Calculated properties

[r²SCAN+rVV10] Sb4(P2Se6)3 (#14): B/G = 1.70, longitudinal elastic wave velocity (vl) = 2.93 km/s, speed of sound (transverse waves) = 1.68 km/s, average sound speed v_avg = 1.87 km/s, ΘD = 186 K, minimum lattice thermal conductivity κ_min = 0.39 W/m-K
[r²SCAN+rVV10] Hg4Te3S (#160) (remark: metallic, and in good metals electrons carry most of the heat): B/G = 3.74, longitudinal elastic wave velocity (vl) = 2.82 km/s, speed of sound (transverse waves) = 1.25 km/s, average sound speed v_avg = 1.41 km/s, ΘD = 132 K, minimum lattice thermal conductivity κ_min = 0.29 W/m-K
[r²SCAN] ThCr2Si2-type BaCo2As2 (#139) (remark: metallic, and in good metals electrons carry most of the heat): B/G = 1.66, longitudinal elastic wave velocity (vl) = 4.33 km/s, speed of sound (transverse waves) = 2.50 km/s, average sound speed v_avg = 2.78 km/s, ΘD = 306 K, minimum lattice thermal conductivity κ_min = 0.71 W/m-K; vs experimental value: Debye temperature 312 K (tetragonal ThCr2Si2-type, calorimetric, relaxation calorimetry)
[r²SCAN] RbNbTeO6 (#74): B/G = 1.38, longitudinal elastic wave velocity (vl) = 7.06 km/s, speed of sound (transverse waves) = 4.29 km/s, average sound speed v_avg = 4.74 km/s, ΘD = 570 K, minimum lattice thermal conductivity κ_min = 1.4 W/m-K
[r²SCAN+rVV10] Ba2SnAsP (#11): B/G = 2.92, longitudinal elastic wave velocity (vl) = 3.17 km/s, speed of sound (transverse waves) = 1.54 km/s, average sound speed v_avg = 1.73 km/s, ΘD = 161 K, minimum lattice thermal conductivity κ_min = 0.34 W/m-K
[r²SCAN] ErReB4 (#55) (remark: metallic, and in good metals electrons carry most of the heat): B/G = 1.19, longitudinal elastic wave velocity (vl) = 6.94 km/s, speed of sound (transverse waves) = 4.37 km/s, average sound speed v_avg = 4.81 km/s, ΘD = 661 K, minimum lattice thermal conductivity κ_min = 1.9 W/m-K
[r²SCAN] La2AgZn (#225) (remark: metallic, and in good metals electrons carry most of the heat): B/G = 2.87, longitudinal elastic wave velocity (vl) = 3.33 km/s, speed of sound (transverse waves) = 1.63 km/s, average sound speed v_avg = 1.83 km/s, ΘD = 181 K, minimum lattice thermal conductivity κ_min = 0.40 W/m-K
[r²SCAN+rVV10] CsNaHgSe2 (Cmme): B/G = 1.92, longitudinal elastic wave velocity (vl) = 2.41 km/s, speed of sound (transverse waves) = 1.34 km/s, average sound speed v_avg = 1.49 km/s, ΘD = 139 K, minimum lattice thermal conductivity κ_min = 0.28 W/m-K
[r²SCAN] Mg3Pd2Ga4 (#12) (remark: metallic, and in good metals electrons carry most of the heat): B/G = 2.36, longitudinal elastic wave velocity (vl) = 4.75 km/s, speed of sound (transverse waves) = 2.47 km/s, average sound speed v_avg = 2.77 km/s, ΘD = 321 K, minimum lattice thermal conductivity κ_min = 0.82 W/m-K
[r²SCAN] Ca2P2Se6 (P21/c): B/G = 1.90, longitudinal elastic wave velocity (vl) = 3.77 km/s, speed of sound (transverse waves) = 2.10 km/s, average sound speed v_avg = 2.33 km/s, ΘD = 237 K, minimum lattice thermal conductivity κ_min = 0.51 W/m-K
[r²SCAN] LaCo6As4 (#187) (remark: metallic, and in good metals electrons carry most of the heat): B/G = 1.37, longitudinal elastic wave velocity (vl) = 4.92 km/s, speed of sound (transverse waves) = 2.99 km/s, average sound speed v_avg = 3.31 km/s, ΘD = 408 K, minimum lattice thermal conductivity κ_min = 1.0 W/m-K
[r²SCAN+rVV10] ZrSe2S (#11): B/G = 1.73, longitudinal elastic wave velocity (vl) = 3.74 km/s, speed of sound (transverse waves) = 2.14 km/s, average sound speed v_avg = 2.38 km/s, ΘD = 250 K, minimum lattice thermal conductivity κ_min = 0.56 W/m-K
[r²SCAN] Ba2CuZnO4 (#123): B/G = 2.81, longitudinal elastic wave velocity (vl) = 4.43 km/s, speed of sound (transverse waves) = 2.18 km/s, average sound speed v_avg = 2.44 km/s, ΘD = 280 K, minimum lattice thermal conductivity κ_min = 0.73 W/m-K
[r²SCAN] Rb2KRhF6 (#225): B/G = 2.55, longitudinal elastic wave velocity (vl) = 4.02 km/s, speed of sound (transverse waves) = 2.04 km/s, average sound speed v_avg = 2.29 km/s, ΘD = 262 K, minimum lattice thermal conductivity κ_min = 0.67 W/m-K
[r²SCAN] Sc2Mg3Ag4 (#164) (remark: metallic, and in good metals electrons carry most of the heat): B/G = 2.87, longitudinal elastic wave velocity (vl) = 4.32 km/s, speed of sound (transverse waves) = 2.11 km/s, average sound speed v_avg = 2.37 km/s, ΘD = 263 K, minimum lattice thermal conductivity κ_min = 0.66 W/m-K
[r²SCAN] Zr2Ir2Zn (Immm) (remark: metallic, and in good metals electrons carry most of the heat): B/G = 4.37, longitudinal elastic wave velocity (vl) = 4.48 km/s, speed of sound (transverse waves) = 1.88 km/s, average sound speed v_avg = 2.12 km/s, ΘD = 242 K, minimum lattice thermal conductivity κ_min = 0.67 W/m-K